First-principles data

LDA gives CuSnBi in F-43m (at 3 GPa) (remark: without LO-TO splitting) a highest Γ-point phonon frequency of 124 cm-1.

PBEsol gives wurtzite zinc monosulfide in No. 186 (strained +2.25% in shear between [0001] and [11̄00]) (remark: without LO-TO splitting) a highest Γ-point phonon frequency of 337 cm-1. In the lab, unstrained ZnS (F-43m) shows a highest zone-centre phonon of 277.5 cm⁻¹ (16 K, Raman scattering).

PBEsol predicts that Cs₂VI₃F in No. 71 (remark: without LO-TO splitting) has a highest Γ-point phonon frequency of 282 cm-1.

r²SCAN gives 57R-carborundum (remark: without LO-TO splitting) a highest Γ-point phonon frequency of 971 cm-1. Experiment gives SiC (3-layer polytype, F-43m) a highest zone-centre phonon of 795 cm⁻¹ (Raman).

HSE06 predicts that YNi₃Zn₂ in No. 191 (remark: without LO-TO splitting) has a highest Γ-point phonon frequency of 293 cm-1.

r²SCAN gives BaMgAlSn2 in I-4m2 (remark: without LO-TO splitting) a highest Γ-point phonon frequency of 245 cm-1.

HSE06+D3(BJ) gives SnPtS₂Te₂ in No. 156 (remark: without LO-TO splitting) a highest Γ-point phonon frequency of 309 cm-1.

r²SCAN gives SrAg₂CuF₆ in No. 14 (remark: has imaginary modes; without LO-TO splitting) a highest Γ-point phonon frequency of 471 cm-1.